| crystal | space group | system | theory | result | observed |
|---|---|---|---|---|---|
| Mn5Ge3 | P63/mcm | - | PBEsol+DMFT at 600 K with a fixed double counting, paramagnetic | charge gap of the paramagnetic DMFT solution 0.0 eV; maximum DMFT instantaneous local moment √⟨m_z²⟩ 3.41 μB; max. long-lived local moment mz (DMFT, PM phase) 3.18 μB | band gap = 0 eV (metallic, no gap) |
| orthorhombic Ti₄N | Cmmm | - | r²SCAN+DMFT at 600 K with a fixed double counting, paramagnetic | charge gap of the paramagnetic DMFT solution 0.0 eV; m*/m_DFT from DMFT 1.17; Sommerfeld coefficient γ per formula unit from DMFT 6.5 mJ/(mol K²); maximum DMFT instantaneous local moment √⟨m_z²⟩ 1.59 μB; max. long-lived local moment mz (DMFT, PM phase) 0.11 μB | - |
| monoclinic Ca₂CoPd₂Si | C2/m | double counting: fixed, bands: pbesol, kelvin: 600 | PBEsol+DMFT at 600 K with a fixed double counting, paramagnetic | charge gap of the paramagnetic DMFT solution 0.0 eV; m*/m_DFT from DMFT 1.70; Sommerfeld coefficient γ per formula unit from DMFT 16.7 mJ/(mol K²); max. long-lived local moment mz (DMFT, PM phase) 0.58 μB; maximum DMFT instantaneous local moment √⟨m_z²⟩ 1.39 μB | - |
| monoclinic Th₅FePd₁₄ | C2/m | double counting: fixed, bands: pbesol, kelvin: 600 | PBEsol+DMFT at 600 K with a fixed double counting, paramagnetic | charge gap of the paramagnetic DMFT solution 0.0 eV; m*/m_DFT from DMFT 2.36; Sommerfeld coefficient γ per formula unit from DMFT 46.1 mJ/(mol K²); max. long-lived local moment mz (DMFT, PM phase) 1.46 μB; maximum DMFT instantaneous local moment √⟨m_z²⟩ 2.12 μB | - |
| tetragonal Ta₃Se₂ | I4/mmm | - | PBEsol+DMFT at 600 K with a fixed double counting, paramagnetic | charge gap of the paramagnetic DMFT solution 0.0 eV; m*/m_DFT from DMFT 1.07; Sommerfeld coefficient γ per formula unit from DMFT 5.0 mJ/(mol K²); instantaneous local moment from dynamical mean-field theory 1.67 μB; DMFT persistent local moment 0.07 μB | - |
| MnV11N6H2 | Cm | j: 0.73, double counting: following, bands: r2scan, kelvin: 600 | r²SCAN+DMFT at 600 K with J = 0.73 eV, paramagnetic | charge gap of the paramagnetic DMFT solution 0.0 eV | - |
| MoRu4Ga3 | Im-3m | double counting: fixed, bands: r2scan, kelvin: 600 | r²SCAN+DMFT at 600 K with a fixed double counting, paramagnetic | charge gap of the paramagnetic DMFT solution 0.0 eV; m*/m_DFT from DMFT 1.12; Sommerfeld coefficient γ per formula unit from DMFT 11.1 mJ/(mol K²); DMFT persistent local moment 0.07 μB; instantaneous local moment from dynamical mean-field theory 1.663 μB | - |
| VMn2 | P-3m1 | double counting: fixed, bands: pbesol, kelvin: 600 | PBEsol+DMFT at 600 K with a fixed double counting, paramagnetic | charge gap of the paramagnetic DMFT solution 0.0 eV; max. long-lived local moment mz (DMFT, PM phase) 3.10 μB; maximum DMFT instantaneous local moment √⟨m_z²⟩ 3.42 μB | - |